Computed values

vdW-DF2 predicts that InBNP (C2/m, no. 12) has an average volume per atom of 17.4 Å³/atom.

r²SCAN+rVV10 gives orthorhombic ZnSiN$_2$ an average volume per atom of 10.2 Å³/atom.

TPSS predicts that Ca$_2$RhZn$_3$ (R$\bar{3}$m, no. 166) has an average volume per atom of 18.5 Å³/atom.

In the lab, Ca3GeO (Pm-3m) at ambient pressure shows a volume of 21.14 Å³/atom (diffraction). BLYP predicts that cubic antiperovskite Ca$_3$GeO (at 4 GPa) has an average volume per atom of 20.6 Å³/atom.

r²SCAN+rVV10 predicts that Ni2P2Se3S3 (P1) has an average volume per atom of 20.1 Å³/atom.

SevenNet-0 (machine-learned potential) predicts that Cu$_2$CdHfSe$_4$ (Ama2, no. 40) has an average volume per atom of 25.0 Å³/atom.

DFT (r2SCAN) predicts that ZrNiIn (Pmma, no. 51) has an average volume per atom of 17.8 Å³/atom.

DFT (r2SCAN) gives HfMoSb$_4$ (Cm, no. 8) an average volume per atom of 23.1 Å³/atom.

DFT-PBEsol predicts that In$_4$BNP$_4$ (Cm, no. 8) has an average volume per atom of 20.0 Å³/atom.

DFT (r2SCAN) gives Rb$_2$ZrCl$_2$F$_4$ (C2/m, no. 12) an average volume per atom of 22.6 Å³/atom.

r²SCAN+rVV10 predicts that AgPtTe$_4$ (P2/m, no. 10) has an average volume per atom of 25.9 Å³/atom.

DFT (r2SCAN) gives GdYO$_2$Te (I4mm, no. 107) an average volume per atom of 19.5 Å³/atom.

r²SCAN+U predicts that Na2VF5 (C2/c) has an average volume per atom of 13.2 Å³/atom.

DFT (r2SCAN) gives Nb$_5$Mo$_4$Al (P4/mmm, no. 123) an average volume per atom of 16.7 Å³/atom.

r²SCAN+rVV10 gives BaYCuTe$_2$Se (Cmcm, no. 63) an average volume per atom of 28.7 Å³/atom.

r²SCAN+rVV10 predicts that C$_9$H$_{13}$CuIN$_9$S$_3$ (P$\bar{1}$, no. 2) has an average volume per atom of 11.6 Å³/atom.

r²SCAN+D4 gives TiMo$_5$ (C2/m, no. 12) an average volume per atom of 15.5 Å³/atom.

GAM gives ordered Sc$_{0.5}$In$_{0.5}$N (Cmmm, no. 65) ((1+1) SL) an average volume per atom of 16.3 Å³/atom.

vdW-DF3-opt1 gives ZrIr2Zn (P4/mmm) (-1.5% biaxial strain in the (110) plane) an average volume per atom of 15.1 Å³/atom.

In the lab, TaCr2 (P63/mmc) shows a volume of 14.11 Å³/atom (diffraction). vdW-DF3-opt1 predicts that TaCr$_2$ (P6$_3$/mmc, no. 194) has an average volume per atom of 13.5 Å³/atom.

BEEF-vdW predicts that In$_5$Zn (Cmmm, no. 65) has an average volume per atom of 26.9 Å³/atom.

DFT-PBEsol gives TiVC (P4/nmm) an average volume per atom of 11.4 Å³/atom.

BEEF-vdW predicts that InGaAl₃Sb₅ (Imm2) has an average volume per atom of 31.8 Å³/atom.

DFT (r2SCAN) predicts that Ti$_4$Pt (R$\bar{3}$m, no. 166) has an average volume per atom of 16.1 Å³/atom.